## In₃Co₂Mn (P4/mmm)
PBEsol results
bulk elastic modulus: 121 GPa

## Nb₄GeC₂As (P-6m2)
r2SCAN results
ρλ product along the least favorable axis: 17.8 ×10⁻¹⁶ Ω m²

## ordered W₀.₅Mo₀.₅Se₂ (P-6m2), Ni substituting for W
HSE06 results
trap depth Ec − Et (+/0): 1.21 eV
trap level Et − Ev (0/-): 0.76 eV
trap level Et − Ev (-/2-): 1.37 eV
trap depth Ec − Et (-/2-): 0.05 eV

## Pd9Si2 (Pnma)
r2SCAN results
shear modulus G: 40.1 GPa
modulus of elasticity: 112 GPa
negative ratio of transverse to axial strain: 0.40
crystal density: 10.5 g/cm³
incompressibility K: 178 GPa
AU: 0.84
observed: density 10.65 g/cm³ (orthorhombic, calculated from X-ray cell)

## copper dialuminide (CuAl₂) (I4/mmm)
PET-OMat-S (machine-learned potential) results
cell volume per atom: 15 Å³ per atom
observed: CuAl2 (I4/mcm): volume 14.96 Å³/atom (diffraction)

## Cu(001)/zircon-type HfSiO₄(101) stack
r2SCAN+rVV10 results
interface distance d_int: 2.17 angstrom

## monoclinic hafnium oxide (P2₁/c), diffusion of interstitial Fe, q=+3, unpaired electrons: 3
HSE06 results
remark: If the spin changes on the way, to 5 unpaired electrons, the barrier in r2SCAN could be as low as 3.09 eV; If the spin changes on the way, to 5 unpaired electrons, the barrier in HSE06 could be as low as 2.86 eV
ΔEm for 3D migration: 3.34 eV

## Co₂TiGe (Fm-3m), (110) biaxial strain, ε∥ = +2%, ε⊥ = 0
r2SCAN results
magnetic moment per atom: 0.5 μB/atom
observed: unstrained Co2TiGe (Fm-3m): saturation moment per atom 0.5 μB (low temperature compared to Tc, SQUID magnetometry)

## Co₂CsP₂ (I4/mmm), +0.8% [001] uniaxial strain
PBEsol+DMFT results
largest local d moment surviving at long times in the paramagnet: 0.097 μB
largest instantaneous d-shell moment m_inst: 1.397 μB
quasiparticle mass enhancement 1/Z: 1.233

## Na2Cu3(SeO3)4·4H2O (P21/c)
r2SCAN+U results
energy above the convex hull: 0.0 meV/atom
crystal density: 3.69 g/cm³

## ordered Ge₀.₂₅Si₀.₇₅O₂ (P3₂21), missing O atom, 6c site (0.21, 0.64, 0.8)
HSE06 results
remark: further charges may be stable
trap level Et − Ev (2+/0): 2.87 eV
trap depth Ec − Et (2+/0): 4.10 eV

## Cr₂Ba₃O₇ (P-1)
HSE06 results
calculated band-gap energy: 2.1 eV

## Ti₄CBi₂N (P-3m1)
r2SCAN results
interband part of Im ε(ω) at a photon energy of 3 eV: 12
interband part of Im ε(ω) at a photon energy of 5 eV: 12

## lead tetrafluoride (PbF₄) (I4/mmm)
HSE06 results
high-frequency relative permittivity: 2.65
RI: 1.63
refractive index anisotropy (Δn): 0.008
sub-bandgap reflectance: 0.057
optical polarizability: 5.98 Å³ per formula unit

## MgHfIr2 (Immm)
PBEsol results
cell volume per atom: 16 Å³ per atom

## Rh₄TiLa₂As₃ (P-4m2)
r2SCAN results
principal component of the electric field gradient at the lanthanum site: 3.33 ×10²¹ V/m²
η of the EFG at La: 0.50
La quadrupolar coupling constant CQ (absolute value): 16.6 MHz
highest La NQR frequency: 3.46 MHz
principal component of the electric field gradient at the titanium site: 1.78 ×10²¹ V/m²
η of the EFG at Ti: 0.00